Simulation summary

TiFeRhPt (No. 119) was studied in r2SCAN meta-GGA, where its computed Eg equals 0.0 eV.
Within HSE06 hybrid DFT, Ta2VSe2S4 (No. 8) is found to have a computed Eg of 1.0 eV.
A disordered solid solution of Zn0.375Mg0.625SiN2 (No. 33) was studied in HSE06 hybrid DFT, where its computed Eg equals 5.2 eV.
Within r2SCAN meta-GGA, YPtCuSn2 (No. 119) is found to have a computed Eg of 0.0 eV.
Within HSE06 hybrid DFT, In6PAs5 (No. 21) (+2% (100) biaxial strain) is found to have a computed Eg of 0.3 eV.
Within TM, ZrS (P4/nmm) (+0.8% biaxial strain in the (110) plane) is found to have a computed Eg of 0.0 eV. Experiment gives unstrained ZrS (NaCl type, Fm-3m) a band gap of 0 eV (a metal, no gap).
Within r2SCAN meta-GGA, Mg2NbPt3Sb3 (Cc) is found to have a computed Eg of 0.5 eV.
C20H28MgNa2O26 (No. 12) was studied in HSE06 hybrid DFT, where its computed Eg equals 3.6 eV.
Within r2SCANh, Li2In2SiS6 (No. 9) (based on the r2SCAN crystal structure) is found to have a computed Eg of 3.3 eV. When Li2In2SiS6 (Cc) is measured, the band gap is 3.61 eV.
Within HSE12s, a (11-20)-oriented B8 MgTe surface (12.5 Å thick) is found to have a computed Eg of 2.3 eV. Experiment gives bulk MgTe (phase not stated) a band gap of 3.49 eV.
HgGaO2 (No. 12) was studied in r2SCANh, where its computed Eg equals 2.0 eV.
hexagonal GaTe (P63/mmc) (-2.4% uniaxial strain along [1-100]) was studied in HSE06+D3, where its computed Eg equals 0.9 eV. In experiments on GaTe (P63/mmc), the smallest direct gap is 1.45 eV (film, optical transmission).
Within r2SCAN meta-GGA, ScPd5Al4 (No. 123) is found to have a computed Eg of 0.0 eV.
Within vdW-DF-cx, a film, in (100) orientation, of Ir8Rh (approximately 8 Å thick, {110} in cubic notation, with nickel replacing the outermost iridium) is found to have a computed Eg of 0.0 eV.
LiAuH2 (No. 166) was studied in HSE06 hybrid DFT, where its computed Eg equals 0.9 eV.
Within HSE06 hybrid DFT, BaTi4O9 (No. 59) is found to have a computed Eg of 4.4 eV. When it is measured, the band gap is 3.7 eV.